Computed values

Calculations on α-BiI (space group C2/m) with r2SCAN+rVV10 yield a modulus of rigidity of 7.3 GPa, a modulus of elasticity of 18.9 GPa, a Poisson's ratio of 0.30, a crystal density of 6.93 g/cm^3, a bulk modulus −V(∂P/∂V) of 14.4 GPa and a universal anisotropy index A^U of 3.8.
Calculations on zinc tantalum oxide (ZnTa₂O₆) (space group P4₂/mnm, no. 136) with r2SCAN+rVV10 yield a modulus of rigidity of 91 GPa and a modulus of elasticity of 238 GPa.
With DFT-r2SCAN, we obtain for Hf₃C₂O (space group C2/m, no. 12) a modulus of rigidity of 164 GPa and a modulus of elasticity of 399 GPa.
Calculations on orthorhombic IrV with DFT-PBEsol yield a modulus of rigidity of 128 GPa and a modulus of elasticity of 336 GPa.
With DFT-r2SCAN, we obtain for Nb₂Mn intermetallic (space group I4/mmm, no. 139) a modulus of rigidity of 75.4 GPa, a modulus of elasticity of 202 GPa, a Poisson's ratio of 0.34, a crystal density of 8.55 g/cm^3, a bulk modulus −V(∂P/∂V) of 209 GPa and a universal anisotropy index A^U of 0.20.
Calculations on KCr20S32 (space group P2/m) with DFT-r2SCAN yield a modulus of rigidity of 32 GPa and a modulus of elasticity of 81 GPa.
Calculations on dysprosium cobalt oxide (Dy₃CoO₆) (space group Cmc2₁, no. 36) with r2SCAN+U yield a modulus of rigidity of 58 GPa and a modulus of elasticity of 155 GPa.
Calculations on neodymium telluride (Nd₂Te₅) (space group Cmcm, no. 63) with r2SCAN+rVV10 yield a modulus of rigidity of 25.9 GPa, a modulus of elasticity of 66.0 GPa, a Poisson's ratio of 0.27, a crystal density of 7.08 g/cm^3, a bulk modulus −V(∂P/∂V) of 45.9 GPa and a universal anisotropy index A^U of 1.1.
With r2SCAN+rVV10, we obtain for C₁₃H₁₄N₂O₃S (space group P1̄, no. 2) a modulus of rigidity of 5.9 GPa, a modulus of elasticity of 15.5 GPa, a Poisson's ratio of 0.32, a crystal density of 1.54 g/cm^3, a bulk modulus −V(∂P/∂V) of 13.1 GPa and a universal anisotropy index A^U of 2.4.
With r2SCAN+rVV10, we obtain for BaCdGeTe4 (space group Ama2) a modulus of rigidity of 13 GPa and a modulus of elasticity of 33 GPa.
With DFT-r2SCAN, we obtain for AlInCu₂SeS₃ (space group P1, no. 1) a modulus of rigidity of 30.3 GPa, a modulus of elasticity of 80.4 GPa, a Poisson's ratio of 0.32, a crystal density of 4.49 g/cm^3, a bulk modulus −V(∂P/∂V) of 76.3 GPa and a universal anisotropy index A^U of 0.85.
Calculations on ScNiRhAu intermetallic (space group Pmmm, no. 47) with DFT-r2SCAN yield a modulus of rigidity of 78.7 GPa, a modulus of elasticity of 205 GPa, a Poisson's ratio of 0.30, a crystal density of 11.2 g/cm^3, a bulk modulus −V(∂P/∂V) of 171 GPa and a universal anisotropy index A^U of 0.43.
Calculations on wurtzite InSb (space group P63mc) with r2SCAN+rVV10 yield a modulus of rigidity of 22.2 GPa, a modulus of elasticity of 57.3 GPa, a Poisson's ratio of 0.29, a crystal density of 5.67 g/cm^3, a bulk modulus −V(∂P/∂V) of 45.7 GPa and a universal anisotropy index A^U of 0.26. When InSb (F-43m) is measured, the Poisson's ratio is 0.298 (isotropic average of measured elastic constants) and the density is 5.78 g/cm³ (300 K). When InSb (zincblende, F-43m) is measured, the shear modulus is 24.2 GPa (isotropic polycrystal average), the Young's modulus is 61.9 GPa (isotropic polycrystal average) and the bulk modulus is 47 GPa.
Calculations on TaAu4 (space group I4/mmm) with DFT-PBEsol yield a modulus of rigidity of 41 GPa and a modulus of elasticity of 115 GPa.
With DFT-r2SCAN, we obtain for HfZr2Al (space group P4/mmm) a modulus of rigidity of 52.2 GPa, a modulus of elasticity of 134 GPa, a Poisson's ratio of 0.28, a crystal density of 7.57 g/cm^3, a bulk modulus −V(∂P/∂V) of 104 GPa and a universal anisotropy index A^U of 1.7.
With DFT-r2SCAN, we obtain for strontium iridium silicide (SrIr₃Si₂) (space group Imma, no. 74) a modulus of rigidity of 99.7 GPa, a modulus of elasticity of 254 GPa, a Poisson's ratio of 0.27, a crystal density of 12 g/cm^3, a bulk modulus −V(∂P/∂V) of 185 GPa and a universal anisotropy index A^U of 0.08.
With DFT-r2SCAN, we obtain for Mn3NiPt4 (space group Cmmm) a modulus of rigidity of 90.6 GPa, a modulus of elasticity of 234 GPa, a Poisson's ratio of 0.29, a crystal density of 14.6 g/cm^3, a bulk modulus −V(∂P/∂V) of 189 GPa and a universal anisotropy index A^U of 0.60.
Calculations on AuAsS (space group Pca2₁, no. 29) with r2SCAN+rVV10 yield a modulus of rigidity of 21.0 GPa, a modulus of elasticity of 54.9 GPa, a Poisson's ratio of 0.30, a crystal density of 7.70 g/cm^3, a bulk modulus −V(∂P/∂V) of 35.3 GPa and a universal anisotropy index A^U of 8.3.
Calculations on LiPr₂C₂N₄F₃ (space group C2/c, no. 15) with DFT-r2SCAN yield a modulus of rigidity of 42.1 GPa, a modulus of elasticity of 111 GPa, a Poisson's ratio of 0.32, a crystal density of 4.78 g/cm^3, a bulk modulus −V(∂P/∂V) of 97.7 GPa and a universal anisotropy index A^U of 0.69.
Calculations on silver magnesium tin selenide (AgMg₂SnSe₄) (space group I4̄2m, no. 121) with r2SCAN+rVV10 yield a modulus of rigidity of 5.4 GPa, a modulus of elasticity of 15.7 GPa, a Poisson's ratio of 0.44, a crystal density of 4.41 g/cm^3, a bulk modulus −V(∂P/∂V) of 47.4 GPa and a universal anisotropy index A^U of 1.0.
With r2SCAN+rVV10, we obtain for K₃OCl (space group Pnma, no. 62) a modulus of rigidity of 10.0 GPa, a modulus of elasticity of 26.4 GPa, a Poisson's ratio of 0.32, a crystal density of 2.14 g/cm^3, a bulk modulus −V(∂P/∂V) of 24.7 GPa and a universal anisotropy index A^U of 0.42.
Calculations on lead titanium oxide (Pb₃TiO₅) (space group P2₁, no. 4) with DFT-r2SCAN yield a modulus of rigidity of 22.4 GPa, a modulus of elasticity of 51.8 GPa, a Poisson's ratio of 0.15, a crystal density of 7.66 g/cm^3, a bulk modulus −V(∂P/∂V) of 24.7 GPa and a universal anisotropy index A^U of 0.47.
With DFT-r2SCAN, we obtain for ScHfW₄ intermetallic (space group F4̄3m, no. 216) a modulus of rigidity of 83.6 GPa, a modulus of elasticity of 222 GPa, a Poisson's ratio of 0.33, a crystal density of 14.6 g/cm^3, a bulk modulus −V(∂P/∂V) of 211 GPa and a universal anisotropy index A^U of 0.17.
Calculations on C₆H₆NO₈PrS (space group P1̄, no. 2) with r2SCAN+rVV10 yield a modulus of rigidity of 19.9 GPa, a modulus of elasticity of 51.5 GPa, a Poisson's ratio of 0.30, a crystal density of 2.74 g/cm^3, a bulk modulus −V(∂P/∂V) of 38.9 GPa and a universal anisotropy index A^U of 3.7.